[rVV10] C22H12S2 (space group P1): mean atomic volume = 10.3 Å^3/atom [expt.: volume = 10.47 Å³/atom (93 K, diffraction)]
[HSE06] BiAg3Se3 (space group R3c): computed Eg^dir = 1.65 eV, computed fundamental gap including spin–orbit effects = 0.70 eV
[r2SCAN+U+rVV10] MoCs3Br7 (space group Cm): Curie temp. = 11 K, mean-field ordering temperature = 27 K, TCW = 27 K, bandwidth of the spin-wave dispersion = 14 meV
[r2SCAN] Ga3PtPdBa (space group Cmcm): per-atom electron population of the occupied Ga(4s) states = 1.3, band center ε_4s − EF of occupied Ga states = -6.42 eV, per-atom electron population of the occupied Ga(4p) states = 2.2, band center ε_4p − EF of occupied Ga states = -2.84 eV
[HSE06 + spin-orbit coupling] Mg2HgTe3 (space group Cc), holes: Seebeck coefficient (1e+18 cm⁻³ doping, 900 K) = 660 uV/K, Seebeck coefficient (1e+19 cm⁻³ doping, 900 K) = 462 uV/K, Seebeck coefficient (1e+20 cm⁻³ doping, 900 K) = 268 uV/K, Seebeck coefficient (1e+21 cm⁻³ doping, 900 K) = 101 uV/K
[r2SCAN+rVV10] SnGeSe2 (space group Pmn21): effective mass of electrons = 0.34 m_0
[LDA] CrFeIr2 (space group Pmmm) (remark: without LO-TO splitting): highest Γ-point phonon frequency = 282 1/cm
[HSE06+BSE] BaMoO4 (barium molybdate) (space group I4_1/amd): binding energy of the lowest Q = 0 exciton = 2.078 eV, lowest bright exciton energy = 3.616 eV, index of refraction n at a wavelength of 589 nm accounting for electron-hole attraction = 1.857
[HSE06] PdPO5H (space group P-1): computed band gap = 2.43 eV
[r2SCAN] AlRh4Mg2Si (space group P4/mmm): enthalpy of formation = -0.88 eV per atom
[HSE06] NiWO4 (nickel(II) tungstate) (space group P2/c), spins parallel: computed band gap = 3.18 eV [expt.: NiWO4 (wolframite, P2/c): band gap = 2.97 eV]
[HSE06] zinc-blende silicon carbide, V(Si)-H(i) associate (remark: v_Si–H_i can rearrange into a lower defect): net spin magnetic moment ms at defect charge 0 = 1 μ_B, net spin magnetic moment ms at defect charge -1 = 2 μ_B
[Stillinger-Weber (force field)] Zn4Hg3S3Te4 (space group R3m): K0 = 70 GPa
[r2SCAN] RbK3Na2Al2H12 (space group P4/nmm): K0 = 29 GPa
[MACE-MPA-0 (machine-learned potential)] HoBa2SbO6 (space group Fm-3m) (remark: not the ground state): lowest ω_opt(Γ) (< 0 if imaginary) = 21.54 1/cm
[PBEsol] TaLu2LiO6 (space group P2_1/c): θD^el = 375.3 K
[PBEsol] ordered RbGeP0.5As0.5 (space group P3m1): K0 = 36 GPa
[r2SCAN+rVV10] film of hexagonal AlN(10-10) on trigonal Mg4Ta2O9(0001): W_sep = 2.02 J m-2, shortest film–substrate distance = 1.88 Å, interfacial dipole energy = 2.41 eV
[r2SCAN] LaHTe (space group P-6m2): energy above the ground-state hull = 0.0 meV/atom, cohesive energy (E_coh) = 4.33 eV per atom, density = 6.41 g/cm3, ΔEf with SOC = -1.485 eV per atom
[r2SCAN] Pd7Ti3 (space group C2/m): worst-axis ρ0λ = 43.1 ×10⁻¹⁶ Ω m²
[r2SCAN] Al8Ag3Y3 (space group Immm): orbital-resolved DOS at EF for Y 4d (eV⁻¹ per Y atom) = 0.70, orbital-resolved DOS at EF for Ag 4d (eV⁻¹ per Ag atom) = 0.068, orbital-resolved DOS at EF for Al 3p (eV⁻¹ per Al atom) = 0.16
[r2SCAN+rVV10] C14H12MnNO3 (space group P-1): net spin moment = 0.00 μB per atom
[r2SCAN] calcite-type InBO3 (space group R-3c), +2% uniaxial strain along [1-100]: computed minimum vertical band gap = 3.903 eV
[r2SCAN] LiBiZnO4 (space group Imma): effective mass of electrons = 0.43 m_0